First-principles data

formula	space group	system	theory	remark	result	experimental value
CaCd23Be6Se30	P1	-	HSEsol	-	calculated VBM–CBM gap 2.0 eV	-
Cr	Pm-3n	-	r²SCAN	-	mean atomic volume 11 Å^3/atom	Cr (Im-3m): volume 11.99 Å³/atom (diffraction)
MgIr2Ga2	P4/mbm	-	r²SCAN	-	plasma frequency ωp 4.98 eV; r.m.s. Fermi speed 8.02 ×10⁵ m/s; ρλ 16.5 ×10⁻¹⁶ Ω m²; minimum plasma frequency 4.96 eV; maximum Drude plasma frequency 5.04 eV; product of resistivity and electron mean free path along the most favourable axis 14.1 ×10⁻¹⁶ Ω m²	-
Sr2Bi2O2Se3	C2/m	Se-site vacancy (VSe), Wyckoff site 4i, x = 0.37, y = 0, z = 0.29	r2SCAN with HSE06 band edges	further charges may be stable	(0/2+) defect level above the top of the valence band 0.81 eV; (0/2+) defect level below the bottom of the conduction band 0.88 eV	-
orthorhombic LiC(011)/cubic MnSe(100) heterojunction	-	-	r2SCAN+rVV10 with HSE06 band edges	-	VBM of LiC relative to MnSe -2.99 eV; CBM of LiC relative to MnSe -0.545 eV	-
LiAuI4	P21/c	-	r2SCAN and r2SCAN+rVV10	-	high-frequency dielectric constant ε∞ 7.84; phonon contribution to the static permittivity 3.77; index of refraction 2.80; birefringence Δn 0.708; below-bandgap Fresnel reflectance 0.224; electronic polarizability 33.1 Å³ per formula unit	-
fluorite-type SrCl2	Fm-3m	-	r2SCAN+rVV10	-	calculated VBM–CBM gap 5.9 eV	band gap 7.5 eV
monoclinic HfO2	P21/c	defect pair of a Hf-site vacancy and O-site F (VHf–FO)	HSE	the host may rearrange around F_O–v_Hf(+1); the host may rearrange around F_O–v_Hf(0)	(0/1+) defect level above the top of the valence band 1.13 eV; (0/1+) defect level below the bottom of the conduction band 4.56 eV	-
B2OS2	R3m	-	rev-vdW-DF2	-	mean atomic volume 13 Å^3/atom	-
1T-HfSe2	-	-1.5% uniaxial deformation along [0001]	MACE-MPA-0+D3(BJ) (machine-learned potential)	-	mean atomic volume 24 Å^3/atom	-
CuNi2O4	P-1	neutral O-site vacancy (VO), O-rich	r²SCAN	-	defect formation enthalpy ΔHf 2.1 eV	-
BaPd3Rh4O12	Im-3	-	r²SCAN	-	volume-normalized absorption cross section of a small nanosphere in water (400–700 nm) 12 μm²/μm³; volume-normalized absorption cross section of a small nanosphere in water (700–1350 nm) 7.6 μm²/μm³	-